crystal  symmetry  system  functional  calculated VBM–CBM gap [eV]  measured
AlBN$_2$  P$\bar{4}$m2  +3% biaxial strain in the (001) plane  HSE06@PBE  4.21  -
ScTl$_2$NaF$_6$  Fm$\bar{3}$m  -  HSE06  5.72  -
TiNiNa$_2$O$_4$  P2/m  -  r2SCAN  1.71  -
YKS$_2$  R$\bar{3}$m  at 6 GPa  r2SCAN  2.53  YKS2 (R-3m): optical gap 4.01 eV (at room temperature, from photoluminescence excitation spectra, on an Eu-doped single crystal)
InCsBr$_3$  Fm$\bar{3}$m  -  DD-r2SCANH with spin-orbit coupling  1.52  -
BaCu2Se2  I4/mmm  on the lattice of BaCu2S2  PBE0  1.57  unstrained BaCu2Se2 (Pnma): band gap 1.63 eV (diffuse reflectance)
NiFeBaAs$_2$  I$\bar{4}$m2  -  PBE  0.00  -
TaZr$_4$C$_5$  I4/mmm  -  PBEsol  0.00  -
Ti$_2$CdBaO$_6$  R3  -  HSE06  4.02  -
Pb$_2$SiO$_4$  Cm  -  DD-r2SCANH with spin-orbit coupling  5.14  -
hexagonal close-packed Ag  -  -  vdW-DF-C09  0.00  Ag (phase not stated): band gap 0 eV (a metal, no gap)
CdBaO$_2$  Cmcm  -  HSE06  2.36  -
PbS  P63/mmc  -  PBE  1.45  PbS (phase not stated): band gap 0.4 eV (195 K)
MgC$_2$O$_4$  P2$_1$/c  -  GW (G₀W₀@r2SCAN)  7.08  -
HgF2  P-6m2  -  HSE06  1.85  -
LaTlSe$_2$  R$\bar{3}$m  -  HSE06  1.69  -